First-principles data

CrGaO6W (P42nm) by r2SCAN+U and HSE06 => optical dielectric constant 5.18, ionic dielectric constant ε_ion 16.0, n 2.28, birefringence 0.125, optical reflectivity at photon energies below Eg 0.152, electronic part of the polarisability (αel) 13.0 Å³ per formula unit
Ba2Ca2P2O (I4/mmm) by HSE06 => optical dielectric constant 6.64, n 2.58, birefringence 0.195, optical reflectivity at photon energies below Eg 0.194, electronic part of the polarisability (αel) 27.7 Å³ per formula unit
As2Mg (I4122) by r2SCAN => optical dielectric constant 9.33, ionic dielectric constant ε_ion 3.59, n 3.06, birefringence 0.128, optical reflectivity at photon energies below Eg 0.257, electronic part of the polarisability (αel) 12.7 Å³ per formula unit
F7SbZn (Imma) by r2SCAN => optical dielectric constant 1.98, ionic dielectric constant ε_ion 3.20, n 1.41, birefringence 0.028, optical reflectivity at photon energies below Eg 0.029, electronic part of the polarisability (αel) 8.34 Å³ per formula unit
grossular garnet Al2Ca3O12Si3 by r2SCANh => optical dielectric constant 2.98, lowest optical phonon frequency at Γ 155 cm^-1, maximum zone-center phonon frequency with LO-TO splitting 1022 cm^-1
GeMg2N4Si (Pmn21) by HSE06 => optical dielectric constant 4.27, n 2.07, birefringence 0.092, optical reflectivity at photon energies below Eg 0.121, electronic part of the polarisability (αel) 11.1 Å³ per formula unit
cubic hafnium pyrovanadate (Pa-3) by HSE06 => optical dielectric constant 3.47, n 1.86, birefringence 0.000, optical reflectivity at photon energies below Eg 0.091, electronic part of the polarisability (αel) 18.9 Å³ per formula unit
B1 lead(II) selenide by r2SCAN+D3 => optical dielectric constant 17.6 [measured: electronic permittivity = 22.9]
BaGeHfO5 (C2/c) by r2SCAN => optical dielectric constant 3.61, ionic dielectric constant ε_ion 13.1, n 1.90, birefringence 0.063, optical reflectivity at photon energies below Eg 0.096, electronic part of the polarisability (αel) 13.2 Å³ per formula unit
barium cuprate (Cmcm) by r2SCAN and HSE06 => optical dielectric constant 4.06, ionic dielectric constant ε_ion 18.5, n 2.01, birefringence 0.223, optical reflectivity at photon energies below Eg 0.113, electronic part of the polarisability (αel) 7.81 Å³ per formula unit
Li3Gd(BO3)2 (P21/c) by HSE06 => optical dielectric constant 2.75, n 1.66, birefringence 0.066, optical reflectivity at photon energies below Eg 0.061, electronic part of the polarisability (αel) 11.0 Å³ per formula unit
F6FeV (R-3) by r2SCAN+U and HSE06 => optical dielectric constant 2.68, ionic dielectric constant ε_ion 4.82, n 1.64, birefringence 0.024, optical reflectivity at photon energies below Eg 0.058, electronic part of the polarisability (αel) 8.57 Å³ per formula unit
AsCd2Cl2 (P21/c) by r2SCAN and r2SCAN+rVV10 (remark: has imaginary modes) => optical dielectric constant 5.32, n 2.31, birefringence 0.036, optical reflectivity at photon energies below Eg 0.156, electronic part of the polarisability (αel) 17.9 Å³ per formula unit, highest polar LO phonon frequency 279 cm^-1
Ba4O12Ti3Zr (I4mm) by r2SCAN (remark: has imaginary modes) => optical dielectric constant 5.28, n 2.30, birefringence 0.084, optical reflectivity at photon energies below Eg 0.155, electronic part of the polarisability (αel) 37.5 Å³ per formula unit, highest polar LO phonon frequency 769 cm^-1
BaNb2O6 (C2221) by HSE06 => optical dielectric constant 4.55, n 2.13, birefringence 0.088, optical reflectivity at photon energies below Eg 0.131, electronic part of the polarisability (αel) 16.1 Å³ per formula unit
Br2H6MgN2 (Pnma) by HSE06 => optical dielectric constant 2.77, n 1.67, birefringence 0.027, optical reflectivity at photon energies below Eg 0.062, electronic part of the polarisability (αel) 12.2 Å³ per formula unit
F6LiRh (R-3) by HSE06 => optical dielectric constant 2.78, n 1.67, birefringence 0.004, optical reflectivity at photon energies below Eg 0.063, electronic part of the polarisability (αel) 8.53 Å³ per formula unit
blue vitriol (CuSO4·5H2O) by r2SCAN+rVV10 and HSE06 (remark: has imaginary modes) => optical dielectric constant 2.36, n 1.54, birefringence 0.033, optical reflectivity at photon energies below Eg 0.045, electronic part of the polarisability (αel) 12.9 Å³ per formula unit, highest polar LO phonon frequency 3606 cm^-1 [measured: refractive index = 1.514 (triclinic, single value listed), size of the birefringence = 0.029 (chalcanthite, single crystal, at 589 nm)]
Ga3AsSe3 (Cm) by r2SCAN and r2SCAN+rVV10 => optical dielectric constant 7.95, ionic dielectric constant ε_ion 3.25, n 2.82, birefringence 0.061, optical reflectivity at photon energies below Eg 0.227, electronic part of the polarisability (αel) 28.1 Å³ per formula unit
O14PtSi2Sr8 (C2) by r2SCAN => optical dielectric constant 3.49, ionic dielectric constant ε_ion 12.4, n 1.87, birefringence 0.042, optical reflectivity at photon energies below Eg 0.092, electronic part of the polarisability (αel) 39.5 Å³ per formula unit
BaMnSe3Sr (Pnma) by HSE06 => optical dielectric constant 5.31, n 2.30, birefringence 0.015, optical reflectivity at photon energies below Eg 0.156, electronic part of the polarisability (αel) 24.0 Å³ per formula unit
strontium orthoborate (Pnnm) by r2SCAN => optical dielectric constant 2.82, ionic dielectric constant ε_ion 5.48, n 1.68, birefringence 0.022, optical reflectivity at photon energies below Eg 0.064, electronic part of the polarisability (αel) 14.4 Å³ per formula unit
Ag2SnSiTe4 (Fmm2) by HSE06 => optical dielectric constant 11.6, n 3.40, birefringence 1.206, optical reflectivity at photon energies below Eg 0.298, electronic part of the polarisability (αel) 46.3 Å³ per formula unit
CeF6Rb3 (Fm-3m) by r2SCAN+U and PBEsol+U (remark: has imaginary modes) => optical dielectric constant 2.05, n 1.43, birefringence 0.000, optical reflectivity at photon energies below Eg 0.031, electronic part of the polarisability (αel) 14.6 Å³ per formula unit, highest polar LO phonon frequency 441 cm^-1
As3GaIn2 (I-4m2) by HSE06 => optical dielectric constant 11.6, n 3.41, birefringence 0.015, optical reflectivity at photon energies below Eg 0.298, electronic part of the polarisability (αel) 29.2 Å³ per formula unit